{"compound": "Ga2NP", "space_group": "P-4m2", "method": "PET-OMAD-S (machine-learned potential)", "lowest zone-centre optic mode frequency (negative when imaginary) [cm^-1]": 132.4, "mean linear expansion coefficient α at 300 K [10⁻⁶/K]": 8.152, "CTE perpendicular to c at 300 K [10⁻⁶/K]": -5.827, "linear expansion coefficient α∥c at 300 K [10⁻⁶/K]": 36.11, "mean Gruneisen parameter ⟨γ⟩ (300 K)": 1.266, "Cp(300 K) [J/(mol K)]": 82.56}
{"compound": "La1 O1 Sb1 Zn1", "space_group": "P4/nmm, tetragonal", "system": "element: Sb", "method": "a learned potential, harmonic, on a structure that the potential relaxed and DFT didn't", "MLIP ratio of the top to the bottom of the first phonon gap (1 if gapless)": 1.34, "zero-point energy from a machine-learned potential [meV per atom]": 34.0, "vibrational entropy at 298 K from a machine-learning potential [J/(mol K)]": 137.2, "Sb phonon band center (MLIP) [cm^-1]": 116, "single-axis rms vibrational amplitude of antimony at 298 K with a machine learning interatomic potential [angstrom]": 0.098}
{"compound": "As1 Ir1 Se1", "space_group": "P213, cubic", "method": "PET-OMAD-S (machine-learned potential)", "lowest zone-centre optic mode frequency (negative when imaginary) [cm^-1]": 112.1, "mean linear expansion coefficient α at 300 K [10⁻⁶/K]": 6.677, "mean Gruneisen parameter ⟨γ⟩ (300 K)": 1.427, "Cp(300 K) [J/(mol K)]": 69.90, "entropy S at T = 298.15 K [J/(mol K)]": 87.69}
{"compound": "Be2 Ir1 Zn1", "space_group": "Fm-3m, cubic", "system": "element: Zn", "method": "a learned potential, harmonic, at constant volume, on a structure that the potential relaxed and DFT didn't", "harmonic heat capacity at 298 K by a learned potential [J/(mol K)]": 84.0}
{"compound": "Ag3 Au1 Mg4 Sb4", "space_group": "P-43m, cubic", "method": "DFT-PBEsol", "mean linear expansion coefficient α at 300 K [10⁻⁶/K]": 15.62, "mean Gruneisen parameter ⟨γ⟩ (300 K)": 1.844, "Cp(300 K) [J/(mol K)]": 296.6, "entropy S at T = 298.15 K [J/(mol K)]": 473.0}
{"compound": "Ge1 Pt1 Yb1", "space_group": "Pnma, orthorhombic", "method": "r2SCAN, harmonic, at constant volume", "harmonic heat capacity CV at 298 K (r2SCAN) [J/(mol K)]": 72.6}
{"compound": "NaNiF3", "space_group": "R3", "method": "a learned potential, harmonic, on a structure that the potential relaxed and DFT didn't", "MLIP ratio of the top to the bottom of the first phonon gap (1 if gapless)": 1, "zero-point energy from a machine-learned potential [meV per atom]": 47.0, "vibrational entropy at 298 K from a machine-learning potential [J/(mol K)]": 133.0}
{"compound": "B4 Th1", "space_group": "P4/mbm, tetragonal", "method": "PBEsol, harmonic", "ratio of upper to lower edge frequency of the lowest phonon band gap (PBEsol, 1 if no gap)": 1.98, "E_ZPE from PBEsol phonons [meV per atom]": 97.9, "vibrational contribution to the entropy at T = 298 K from DFT-PBEsol [J/(mol K)]": 66.0, "PBEsol harmonic phonon heat capacity CV at 298 K [J/(mol K)]": 75.0}
{"compound": "scheelite SrWO4", "method": "DFT-PBEsol", "mean linear expansion coefficient α at 300 K [10⁻⁶/K]": 11.81, "mean Gruneisen parameter ⟨γ⟩ (300 K)": 1.143, "Cp(300 K) [J/(mol K)]": 116.64, "entropy S at T = 298.15 K [J/(mol K)]": 141.84, "experimental value": "linear thermal expansion coefficient = 8.61 10⁻⁶/K (in the basal plane, 303.15 to 773.15 K, dilatometry along a), heat capacity = 125.5 J/(mol K) (298 K), standard entropy = 138 J/(mol K) (tetragonal, 298 K)"}
{"compound": "Li1 Sb1 Zn1", "space_group": "F-43m, cubic", "method": "r2SCAN+rVV10, harmonic", "phonon entropy at 298 K calculated with r2SCAN [J/(mol K)]": 102.6, "ω_min at cell-doubling q-points (r2SCAN, negative if imaginary) [cm^-1]": 41, "highest q = 0 phonon frequency from the analytic part of the r2SCAN dynamical matrix [cm^-1]": 299, "r2SCAN phonon frequency averaged over all modes [cm^-1]": 178, "zero-point vibrational energy (ZPVE) from the r2SCAN meta-GGA [meV per atom]": 33.1, "ratio of the frequencies just above and just below the lowest phonon gap in r2SCAN (1 for a gapless spectrum)": 1.73}
{"compound": "Nb", "space_group": "Im-3m", "method": "DFT-PBEsol", "mean linear expansion coefficient α at 300 K [10⁻⁶/K]": 7.314, "mean Gruneisen parameter ⟨γ⟩ (300 K)": 1.716, "Cp(300 K) [J/(mol K)]": 25.09, "entropy S at T = 298.15 K [J/(mol K)]": 35.59, "experimental value": "linear thermal expansion coefficient = 7.4 10⁻⁶/K (293 to 473 K), Grüneisen parameter = 1.59 (bcc), heat capacity = 24.9 J/(mol K), standard entropy = 36.5 J/(mol K) (298 K)"}
{"compound": "Be1 Te2 Zn1", "space_group": "P-4m2, tetragonal", "method": "DFT-PBEsol", "mean linear expansion coefficient α at 300 K [10⁻⁶/K]": 7.925, "mean Gruneisen parameter ⟨γ⟩ (300 K)": 0.879, "Cp(300 K) [J/(mol K)]": 90.52, "entropy S at T = 298.15 K [J/(mol K)]": 134.48}
{"compound": "α-BaZn2P2", "system": "temperature: 300", "method": "self-consistent phonons (a learned potential corrected by PBEsol, on DFT's structure as the potential relaxed it when warm)", "vibrational entropy at 300 K by SCPH in a potential corrected to PBEsol [J/(mol K)]": 167.0, "dynamical stabilization temperature (SCPH, PBEsol-corrected potential) [K]": 0.0}
{"compound": "K1 Lu1 S2", "space_group": "R-3m, rhombohedral", "method": "PET-OMAD-S (machine-learned potential)", "lowest zone-centre optic mode frequency (negative when imaginary) [cm^-1]": 92.53, "mean linear expansion coefficient α at 300 K [10⁻⁶/K]": 7.075, "CTE perpendicular to c at 300 K [10⁻⁶/K]": 10.67, "linear expansion coefficient α∥c at 300 K [10⁻⁶/K]": -0.114, "mean Gruneisen parameter ⟨γ⟩ (300 K)": 0.555, "Cp(300 K) [J/(mol K)]": 95.60}
{"compound": "Al1 Ge1 Nd1", "space_group": "I41md, tetragonal", "method": "PBEsol, harmonic, at constant volume", "PBEsol harmonic phonon heat capacity CV at 298 K [J/(mol K)]": 69.0}
{"compound": "rock-salt ZrC", "system": "P = 3 GPa", "method": "PET-OMAD-S (machine-learned potential)", "remark": "doubtful: the result may have an error that comes from the set-up or the analysis", "Cp(300 K) [J/(mol K)]": 37.90, "entropy S at T = 298.15 K [J/(mol K)]": 34.02, "experimental value": "ZrC (Fm-3m) at ambient pressure: heat capacity = 37.899 J/(mol K) (single crystal, 298.15 K), standard entropy = 7.96 cal/(mol K) (single crystal, 298.15 K)"}
{"compound": "B6 Hf2 Zr1", "space_group": "R-3m, rhombohedral", "method": "PET-OMAD-S (machine-learned potential)", "mean linear expansion coefficient α at 300 K [10⁻⁶/K]": 4.917, "mean Gruneisen parameter ⟨γ⟩ (300 K)": 1.190, "Cp(300 K) [J/(mol K)]": 151.20, "entropy S at T = 298.15 K [J/(mol K)]": 129.42}
{"compound": "ordered Hf0.25Ti0.75H2", "space_group": "I4/mmm, tetragonal", "method": "PET-OMAD-S (machine-learned potential)", "remark": "doubtful: it relaxed to a cell whose proportions differ from the given one's by over 8%", "mean linear expansion coefficient α at 300 K [10⁻⁶/K]": 5.990, "mean Gruneisen parameter ⟨γ⟩ (300 K)": 1.273, "Cp(300 K) [J/(mol K)]": 28.101, "entropy S at T = 298.15 K [J/(mol K)]": 31.62}
{"compound": "Li4 Mo1 Rh6 Sb6", "space_group": "Im-3m, cubic", "method": "a learned potential, quasi-harmonic to first order, at constant pressure, on a structure that the potential relaxed and DFT didn't", "MLIP-predicted specific heat at constant pressure at 300 K [J/(mol K)]": 403}
{"compound": "Cs2La3SbTe4", "space_group": "R-3m", "method": "a learned potential, quasi-harmonic to first order, at constant pressure, on a structure that the potential relaxed and DFT didn't", "MLIP-predicted specific heat at constant pressure at 300 K [J/(mol K)]": 249}
{"compound": "O1 V1", "space_group": "Pm-3m, cubic", "method": "DFT-PBEsol", "lowest zone-centre optic mode frequency (negative when imaginary) [cm^-1]": 191.8, "mean linear expansion coefficient α at 300 K [10⁻⁶/K]": 5.661, "mean Gruneisen parameter ⟨γ⟩ (300 K)": 1.478, "Cp(300 K) [J/(mol K)]": 38.40, "entropy S at T = 298.15 K [J/(mol K)]": 32.42, "experimental value": "O1 V1 (B1, Fm-3m): standard entropy = 38.9 J/(mol K) (298 K); O1 V1 (Fm-3m): heat capacity = 10.86 cal/(mol K) (298 K)"}
{"compound": "NiAs-type TiAs", "space_group": "P63/mmc", "method": "DFT-PBEsol", "lowest zone-centre optic mode frequency (negative when imaginary) [cm^-1]": 189.8, "mean linear expansion coefficient α at 300 K [10⁻⁶/K]": 8.031, "CTE perpendicular to c at 300 K [10⁻⁶/K]": 5.576, "linear expansion coefficient α∥c at 300 K [10⁻⁶/K]": 12.94, "mean Gruneisen parameter ⟨γ⟩ (300 K)": 1.316, "Cp(300 K) [J/(mol K)]": 47.38}
{"compound": "TiFe", "space_group": "Pm-3m", "method": "r2SCAN with the coupling to phonons", "linear specific heat coefficient at the r2SCAN level [mJ/(mol K²)]": 0.97, "experimental value": "Sommerfeld coefficient = 0.18 mJ/(mol K²) (CsCl type, annealed)"}
{"compound": "hexagonal ZnS", "system": "P = 2.5 GPa", "method": "DFT-PBEsol", "lowest zone-centre optic mode frequency (negative when imaginary) [cm^-1]": 66.54, "mean linear expansion coefficient α at 300 K [10⁻⁶/K]": 4.941, "CTE perpendicular to c at 300 K [10⁻⁶/K]": 5.183, "linear expansion coefficient α∥c at 300 K [10⁻⁶/K]": 4.455, "mean Gruneisen parameter ⟨γ⟩ (300 K)": 0.671, "Cp(300 K) [J/(mol K)]": 44.74, "experimental value": "ZnS (phase not stated) at ambient pressure: Grüneisen parameter = 0.76 (298 K), heat capacity = 11 cal/(mol K); ZnS (wurtzite 2H, P63mc) at ambient pressure: linear thermal expansion coefficient = 6.2 10⁻⁶/K (298 K, average coefficient)"}
{"compound": "AlIn3P4", "space_group": "P-43m", "method": "DFT-PBEsol", "mean linear expansion coefficient α at 300 K [10⁻⁶/K]": 4.073, "mean Gruneisen parameter ⟨γ⟩ (300 K)": 0.573, "Cp(300 K) [J/(mol K)]": 177.44, "entropy S at T = 298.15 K [J/(mol K)]": 235.36}
{"compound": "B2 ScCd", "space_group": "Pm-3m, cubic", "method": "PBEsol, quasi-harmonic to first order, at constant pressure", "constant-pressure heat capacity at 300 K calculated with PBEsol [J/(mol K)]": 50.4}
{"compound": "Nb3 O6 Ti1", "space_group": "R-3, rhombohedral", "method": "r2SCAN+U, harmonic", "r2SCAN+U vibrational entropy S_vib at 298 K [J/(mol K)]": 169, "lowest vibrational frequency among modes that double the unit cell (r2SCAN with Hubbard U, negative for an unstable mode) [cm^-1]": 66, "ω_upper/ω_lower of the lowest-lying phonon gap (r2SCAN+U, 1 if none)": 1.02, "highest Γ-point phonon frequency without LO-TO splitting (r2SCAN+U) [cm^-1]": 735, "imaginary soft-mode frequency from r2SCAN with a Hubbard U correction (most negative value, 0 if none) [cm^-1]": 0, "lowest optical phonon frequency at Γ from r2SCAN+U (negative if imaginary) [cm^-1]": 142}
{"compound": "Heusler HoPd2Pb", "method": "r2SCAN, harmonic, at constant volume", "harmonic heat capacity CV at 298 K (r2SCAN) [J/(mol K)]": 98.4}
{"compound": "CsCu2S2", "space_group": "I4/mmm", "system": "element: Cu", "method": "r2SCAN, harmonic", "ratio of the frequencies just above and just below the lowest phonon gap in r2SCAN (1 for a gapless spectrum)": 1.7, "zero-point vibrational energy (ZPVE) from the r2SCAN meta-GGA [meV per atom]": 27.7, "phonon entropy at 298 K calculated with r2SCAN [J/(mol K)]": 190.5, "centroid of the Cu-projected phonon DOS calculated with r2SCAN [cm^-1]": 115, "mean force constant of Cu (r2SCAN) [N/m]": 60, "r2SCAN rms vibrational amplitude of Cu per Cartesian direction at 0 K [angstrom]": 0.0522}
{"compound": "Cl2 H2 Hg1 O1", "space_group": "P21, monoclinic", "method": "a learned potential, harmonic, at constant volume, on a structure that the potential relaxed and DFT didn't", "harmonic heat capacity at 298 K by a learned potential [J/(mol K)]": 107.4}
{"compound": "antifluorite Rb2O", "method": "DFT-PBEsol", "lowest zone-centre optic mode frequency (negative when imaginary) [cm^-1]": 106.4, "mean linear expansion coefficient α at 300 K [10⁻⁶/K]": 38.89, "mean Gruneisen parameter ⟨γ⟩ (300 K)": 1.977, "Cp(300 K) [J/(mol K)]": 77.19, "entropy S at T = 298.15 K [J/(mol K)]": 128.25, "experimental value": "heat capacity = 74 J/(mol K) (298.15 K)"}
{"compound": "lonsdaleite (C)", "space_group": "P63/mmc, hexagonal", "method": "PET-OMAD-S (machine-learned potential)", "lowest zone-centre optic mode frequency (negative when imaginary) [cm^-1]": 497.4, "mean linear expansion coefficient α at 300 K [10⁻⁶/K]": 1.053, "CTE perpendicular to c at 300 K [10⁻⁶/K]": 0.966, "linear expansion coefficient α∥c at 300 K [10⁻⁶/K]": 1.227, "mean Gruneisen parameter ⟨γ⟩ (300 K)": 0.694, "Cp(300 K) [J/(mol K)]": 6.636, "experimental value": "C (diamond, Fd-3m): Grüneisen parameter = 1.1 (298 K, from expansion), heat capacity = 6.03 J/(mol K) (293 K, CVD diamond); C (graphite, P63/mmc): linear thermal expansion coefficient = 1 10⁻⁶/K (single crystal, in the basal plane, average coefficient), linear thermal expansion coefficient = 27 10⁻⁶/K (along c, typical value); C (phase not stated): linear thermal expansion coefficient = 1 10⁻⁶/K"}